IrAgF₅ [C2/c]
functional: HSE06
ε_inf: 2.88
optical refractive index: 1.70
birefringence Δn: 0.115
normal-incidence reflectance below the band gap: 0.067
electronic contribution to the polarizability: 10.1 Å³ per formula unit

Ni₂MgSi₂(1 1 2) surface [Cmcm], spin-restricted
functional: r2SCAN
work function φ: 4.57 eV

Bi2O3 [P-421c], holes
functional: r2SCAN + SOC
remark: The holes are so heavy that they may hop rather than move in bands, which the calculation assumes
thermoelectric power (TEP) at 900 K with doping of 1e+18 per cubic centimetre: 857 uV/K
thermoelectric power (TEP) at 900 K with doping of 1e+19 per cubic centimetre: 658 uV/K
thermoelectric power (TEP) at 900 K with doping of 1e+20 per cubic centimetre: 460 uV/K
thermoelectric power (TEP) at 900 K with doping of 1e+21 per cubic centimetre: 262 uV/K

Ag₃PdBa₂Sb₄ [P4̄m2]
functional: r2SCAN+rVV10
E_f: -0.61 eV atom⁻¹

Bi₂MoTi₈ [C2/m]
functional: r2SCAN
log-log slope of magnetic moment versus volume: 3.23
bulk modulus B: 96.8 GPa

AgNi₂Ca₈ [P1̄]
functional: r2SCAN
Ni 3d orbital occupancy per atom: 9.2
centroid of the occupied Ni 3d PDOS (E_F = 0): -1.54 eV
Ag 4d orbital occupancy per atom: 9.9
centroid of the occupied Ag 4d PDOS (E_F = 0): -4.98 eV

MnO₂ [Pnnm]
functional: PBEsol
average volume per atom: 9.0 Å^3/atom
experimental value: MnO2 (P42/mnm): volume 9.25 Å³/atom (diffraction)

TiAcRbSe₄ [P2₁/m]
functional: r2SCAN+rVV10
mean Bader charge on rubidium atoms: 0.83 e
mean Bader charge on actinium atoms: 2.02 e
mean Bader charge on titanium atoms: 1.65 e
mean Bader charge on selenium atoms: -1.12 e

Mo₄Sr₅Ba₇N₁₆ [P2₁], Hf_Mo
functional: r2SCAN, against HSE06's band edges
donor transition level below the conduction band minimum: 1.94 eV
acceptor level above the VBM: 1.13 eV
ionisation energy of the defect's deepest level with respect to the closer band edge: 1.26 eV

Ga₃AgCu₄La₂ [P4̄m2]
functional: r2SCAN
Drude plasma frequency: 4.02 eV
rms electron group velocity at E_F: 4.62 ×10⁵ m/s
ρλ: 15.3 ×10⁻¹⁶ Ω m²
minimum plasma frequency: 3.21 eV
maximum plasma energy ħω_p: 4.37 eV
ρλ product along the best axis: 12.8 ×10⁻¹⁶ Ω m²

NbTa₃Li₄O₁₂ [R3], Va_O, on the 9b lattice site at 0.05, 0.34, 0.61
functional: HSE06
remark: further charges may be stable
(+1/+2) thermodynamic transition level above the valence band edge: 4.13 eV
(+1/+2) thermodynamic transition level below the conduction band edge: 1.06 eV
(0/+1) thermodynamic transition level above the valence band edge: 4.51 eV
(0/+1) thermodynamic transition level below the conduction band edge: 0.68 eV

BiY₅Te₄ [Immm]
functional: r2SCAN+rVV10
Y 4d orbital occupancy per atom: 2.2
Bi 6s orbital occupancy per atom: 1.6
centroid of the occupied Bi 6s PDOS (E_F = 0): -11.67 eV
Bi 6p orbital occupancy per atom: 3.9
centroid of the occupied Bi 6p PDOS (E_F = 0): -3.05 eV
Te 5s orbital occupancy per atom: 1.6

NbSeCl [R3m]
functional: r2SCAN+rVV10
conduction-band effective mass parallel to the ab plane: 0.84 m_e
electron effective mass along the c axis: 0.68 m_e

Au₂Gd₄O₉ [Pbcn]
functional: HSE06
computed direct band gap: 3.76 eV
computed E_g^SOC: 3.70 eV

Nb2CuSn [P4/mmm]
functional: r2SCAN
remark: without LO-TO splitting
top zone-centre optical mode: 254 1/cm

AlTaSi [Fdd2]
functional: r2SCAN
mean Bader charge on tantalum atoms: 0.20 e
mean Bader charge on aluminum atoms: 1.12 e
mean Bader charge on silicon atoms: -1.33 e

W₂SmLiO₈ [P1̄]
functional: r2SCAN
average volume per atom: 12.7 Å^3/atom

BaCaIn2AsP [C2/m]
functional: GW (G₀W₀@r2SCAN)
computed E_g (direct): 0.672 eV

AlGaO₃ [P2₁/m]
functional: HSE06
wavenumber of the lowest-lying optical phonon at the Brillouin zone centre (negative if imaginary): 113.6 1/cm

Al4NAs2P [I-4]
functional: vdW-DF3-opt2
remark: doubtful
direction-averaged hole mass m_h (harmonic mean): 1.081 m_e

Ag₂Ba [P6/mmm]
functional: PBEsol
E_f: -0.24 eV atom⁻¹

CrMn₃Se₆ [R3̄]
functional: r2SCAN + SOC
magnetic polarization J (spin only): 0.83 T

WCoSrBaO₆ [R3m]
functional: r2SCAN+U
Bader volume averaged over Ba sites: 20.6 Å³
Bader volume averaged over Sr sites: 16.6 Å³
Bader volume averaged over Co sites: 8.8 Å³
Bader volume averaged over W sites: 8.3 Å³
Bader volume averaged over O sites: 12.6 Å³

amorphous Si75Al19B6 oxynitride with 22% N
functional: r2SCAN with HSE06's shift
remark: a learned potential made the glass
computed optical band gap E_g from the Tauc plot: 5.82 eV
index of refraction (n) for 633 nm light: 1.604

Al₂NP [Pmma]
functional: HSE06+D3
average volume per atom: 14.1 Å^3/atom

Ga₃ZnSr [I4̄m2]
functional: r2SCAN
electric field gradient (EFG) V_zz at strontium nuclei: 2.26 ×10²¹ V/m²
(V_xx − V_yy)/V_zz at the Sr site: 0.00
absolute value of eQV_zz/h at the strontium nucleus: 16.7 MHz
highest nuclear quadrupole resonance frequency of strontium: 2.78 MHz
electric field gradient (EFG) V_zz at zinc nuclei: -4.29 ×10²¹ V/m²
(V_xx − V_yy)/V_zz at the Zn site: 0.00

glassy 91.3SiO₂-8.7Na₂O (mol%)
functional: r2SCAN+rVV10
remark: a learned potential made the glass; this method failed its lab check; its conductivities tend to be low
κ_AF at 300 K: 0.908 W/m·K
thermal diffusivity α at 300 K: 0.527 mm²/s

TiHfCa₂N₄ [P2/m]
functional: HSE06
computed energy band gap: 1.07 eV

MnCuSrGe₂ [C2]
functional: HSE06
remark: not the ground state; doubtful: it includes the strain energy of another functional's geometry
E_f: -0.29 eV atom⁻¹

Ag₄SeF₃ [I4/mmm]
functional: r2SCAN
remark: metallic, and in good metals electrons carry most of the heat
Pugh ratio (K/G): 10.6
longitudinal elastic wave velocity (v_l): 3.51 km/s
transverse speed of sound: 1.01 km/s
average speed of sound: 1.16 km/s
Debye temperature (Θ_D): 136 K
minimum phonon thermal conductivity: 0.48 W/m·K

R3m MoS2(0001) on F-43m SiGe(110)
functional: r2SCAN+rVV10
separation work: 0.286 J m⁻²
shortest distance across the interface: 3.28 angstrom
interface dipole Δ: 0.146 eV

In₂FeSc [Cmcm]
functional: r2SCAN
electric field gradient (EFG) V_zz at indium nuclei: 9.34 ×10²¹ V/m²
(V_xx − V_yy)/V_zz at the In site: 0.11
absolute value of eQV_zz/h at the indium nucleus: 174 MHz
highest nuclear quadrupole resonance frequency of indium: 29.0 MHz